crystal	space group	case	experimental value	method	remark	result
Ni6Cu2Ga	P4_2/mnm	-	-	r2SCAN	-	E above hull 58 meV per atom; cohesive energy 4.35 eV atom⁻¹; Fermi-level density of states 0.86 per eV per atom; unrenormalized Sommerfeld coefficient γ_0 18.36 mJ/(mol K²); D_calc 9.26 g/cm3
DyMoO4Cl	C2/m	-	-	r2SCAN	-	heat capacity C_v at 50 K 34.3 J/(mol K); heat capacity C_v at 100 K 77.0 J/(mol K); heat capacity C_v at 200 K 118.3 J/(mol K); heat capacity C_v at 298 K 137.2 J/(mol K); heat capacity C_v at 600 K 161.0 J/(mol K); heat capacity C_v at 1000 K 169.4 J/(mol K)
Ba2ScZrO6	Fm-3m	-	-	r2SCAN	-	E above hull 50 meV per atom; cohesive energy 6.41 eV atom⁻¹; Fermi-level density of states 0.42 per eV per atom; unrenormalized Sommerfeld coefficient γ_0 9.9 mJ/(mol K²); D_calc 5.70 g/cm3
V2WRh9	P4/mmm	-	-	r2SCAN	-	E above hull 20 meV per atom; cohesive energy 5.88 eV atom⁻¹; Fermi-level density of states 0.53 per eV per atom; unrenormalized Sommerfeld coefficient γ_0 15.1 mJ/(mol K²); D_calc 12.27 g/cm3; formation energy per atom including spin-orbit coupling -0.355 eV atom⁻¹
Co(VO)2(PO4)2	P2_1/c	-	-	r2SCAN+U	-	heat capacity C_v at 50 K 27 J/(mol K); heat capacity C_v at 100 K 92 J/(mol K); heat capacity C_v at 200 K 190 J/(mol K); heat capacity C_v at 298 K 248 J/(mol K); heat capacity C_v at 600 K 326 J/(mol K); heat capacity C_v at 1000 K 354 J/(mol K)
AlN	R3m	-	AlN (P63mc): linear thermal expansion coefficient = 4 10⁻⁶/K (298 to 473 K), linear thermal expansion coefficient = 5.3 10⁻⁶/K (in the basal plane, 293 to 1073 K), linear thermal expansion coefficient = 4.2 10⁻⁶/K (along c, 293 to 1073 K); AlN (wurtzite, P63mc): heat capacity = 30 J/(mol K) (300 K)	PET-OMAD-S (machine-learned potential)	-	wavenumber of the lowest-lying optical phonon at the Brillouin zone centre (negative if imaginary) 132.3 cm^-1; mean coefficient of linear thermal expansion at room temperature 3.344 ×10⁻⁶ K⁻¹; linear thermal expansion coefficient perpendicular to the c axis at room temperature 3.000 ×10⁻⁶ K⁻¹; CTE ∥ c at room temperature 4.031 ×10⁻⁶ K⁻¹; Grüneisen constant γ at room temperature 0.801; heat capacity C_p at room temperature 30.82 J/(mol K)
Cu3SbSe4	P-43m	-	Cu3SbSe4 (I-42m): formation enthalpy = -178.6 kJ/mol (powder, 298 K, EMF); Cu3SbSe4 (sphalerite): density = 6 g/cm³ (experimental)	r2SCAN	-	E above hull 0.0 meV per atom; cohesive energy 3.27 eV atom⁻¹; Fermi-level density of states 0.26 per eV per atom; unrenormalized Sommerfeld coefficient γ_0 4.96 mJ/(mol K²); D_calc 5.76 g/cm3; formation energy per atom including spin-orbit coupling -0.229 eV atom⁻¹
BaNi4Ga2	P42/mnm	-	-	r2SCAN	-	E above hull 195 meV per atom; cohesive energy 3.89 eV atom⁻¹; Fermi-level density of states 0.48 per eV per atom; unrenormalized Sommerfeld coefficient γ_0 7.98 mJ/(mol K²); D_calc 7.70 g/cm3
PdPtBi2O8	P2/m	-	-	PBEsol+DMFT	-	γ_el 11.90 mJ/(mol K²)
AgZr2Se4	Fd-3m	-	-	r2SCAN+rVV10	-	E above hull 97 meV per atom; cohesive energy 4.95 eV atom⁻¹; Fermi-level density of states 0.56 per eV per atom; unrenormalized Sommerfeld coefficient γ_0 9.24 mJ/(mol K²); D_calc 5.79 g/cm3
Sc4Cu3Al	P4/mmm	-	-	r2SCAN	-	E above hull 23 meV per atom; cohesive energy 4.23 eV atom⁻¹; Fermi-level density of states 0.59 per eV per atom; unrenormalized Sommerfeld coefficient γ_0 11.20 mJ/(mol K²); D_calc 4.67 g/cm3
Co2PtTe6	P-31m	-	-	r2SCAN+rVV10	-	E above hull 11 meV per atom; cohesive energy 3.72 eV atom⁻¹; Fermi-level density of states 0.41 per eV per atom; unrenormalized Sommerfeld coefficient γ_0 8.73 mJ/(mol K²); D_calc 8.53 g/cm3; formation energy per atom including spin-orbit coupling -0.258 eV atom⁻¹
Ge(SeO3)2	Pa-3	-	density = 4.64 g/cm³ (β, cubic, single crystal, X-ray density from lattice parameters)	r2SCAN	-	mean atomic volume V_at (T = 300 K) 13.35 Å³ per atom; density ρ at room temperature 4.51 g/cm3; static-lattice bulk modulus 63 GPa; bulk modulus K at T = 0 K 61 GPa; bulk modulus K at room temperature 60 GPa; constant-pressure heat capacity at room temperature 162.9 J/(mol K)
RuNi5Cu2	P-6m2	at 10 GPa	-	PBEsol+DMFT	doubtful: differences from other cells or methods may come from unequal k-meshes, smearings or other settings	γ_el 106.16 mJ/(mol K²)
Ca2MgZn3Sn4	P-4m2	-	-	r2SCAN	-	E above hull 54 meV per atom; cohesive energy 2.68 eV atom⁻¹; Fermi-level density of states 0.21 per eV per atom; unrenormalized Sommerfeld coefficient γ_0 4.8 mJ/(mol K²); D_calc 5.35 g/cm3; formation energy per atom including spin-orbit coupling -0.348 eV atom⁻¹
Sc2CO	R-3m	-	-	r2SCAN	-	E above hull 20 meV per atom; cohesive energy 6.75 eV atom⁻¹; Fermi-level density of states 0.02 per eV per atom; unrenormalized Sommerfeld coefficient γ_0 0.20 mJ/(mol K²); D_calc 4.09 g/cm3
Mg2SbN	P6_3/mmc	-	-	r2SCAN	-	S_vib at 50 K 15.6 J/(mol K); S_vib at 100 K 36.8 J/(mol K); S_vib at 200 K 75.2 J/(mol K); S_vib at 298 K 105.6 J/(mol K); S_vib at 600 K 168.4 J/(mol K); S_vib at 1000 K 218.0 J/(mol K)
InAl3N3As	Pm	-	-	PET-OMAD-S (machine-learned potential)	-	wavenumber of the lowest-lying optical phonon at the Brillouin zone centre (negative if imaginary) 86.42 cm^-1; mean coefficient of linear thermal expansion at room temperature 5.345 ×10⁻⁶ K⁻¹; Grüneisen constant γ at room temperature 0.922; heat capacity C_p at room temperature 150.88 J/(mol K); entropy at 298.15 K 152.00 J/(mol K)
VSn2Se6	C2/m	-	-	PBEsol+DMFT	-	γ_el 34.443 mJ/(mol K²)
BaMg2SbBi	P3m1	-	-	PET-OMAD-S (machine-learned potential)	-	entropy at 298.15 K 209.20 J/(mol K)
MnFe2Ni	P4/mmm	-1.6% biaxial strain in the (001) plane	-	PBEsol+DMFT	-	γ_el 34.500 mJ/(mol K²)
CrTi6O12	P-1	-	-	r2SCAN+U	-	heat capacity C_v at 50 K 27 J/(mol K); heat capacity C_v at 100 K 106 J/(mol K); heat capacity C_v at 200 K 260 J/(mol K); heat capacity C_v at 298 K 348 J/(mol K); heat capacity C_v at 600 K 435 J/(mol K); heat capacity C_v at 1000 K 460 J/(mol K)
pure Au2Al	-	-	-	r2SCAN	-	relative volume of formation -3.06 %; formation energy -92.1 kJ/mol; energy above competing phases -3.0 kJ/mol; E 103 GPa; bulk modulus 137 GPa; shear modulus (μ) 37 GPa
Sr2MgZn	P4/mmm	-	-	r2SCAN	-	E above hull 39 meV per atom; cohesive energy 1.80 eV atom⁻¹; Fermi-level density of states 0.77 per eV per atom; unrenormalized Sommerfeld coefficient γ_0 7.24 mJ/(mol K²); D_calc 3.34 g/cm3